First-principles data

Q: What does r2SCAN+U give for FeSiO3 in C2/c?
A: The ratio of bulk to shear moduli (K/G) is 2.08, the compressional wave velocity is 5.88 km/s, the v_t is 3.18 km/s, the average sound velocity is 3.55 km/s, the Debye temperature (Θ_D) is 473 K and the minimum lattice thermal conductivity κ_min is 1.4 W/(m K).
As measured, FeSiO3 (Pbca) has a longitudinal speed of sound of 6.524 km/s (295 K, Voigt-Reuss-Hill average of measured elastic constants) and a mean speed of sound of 4.026 km/s (measured elastic constants). As measured, FeSiO3 (orthoferrosilite, Pbca) has a transverse speed of sound of 3.72 km/s (298 K, Voigt-Reuss-Hill average). As measured, FeSiO3 (phase not stated) has a Debye temperature of 567 K (298 K, from elastic constants).

Q: What does r2SCAN give for SrCoNi2 in R-3m (remark: metallic, and in good metals electrons carry most of the heat)?
A: The ratio of bulk to shear moduli (K/G) is 2.16, the compressional wave velocity is 4.47 km/s, the v_t is 2.39 km/s, the average sound velocity is 2.67 km/s, the Debye temperature (Θ_D) is 300 K and the minimum lattice thermal conductivity κ_min is 0.73 W/(m K).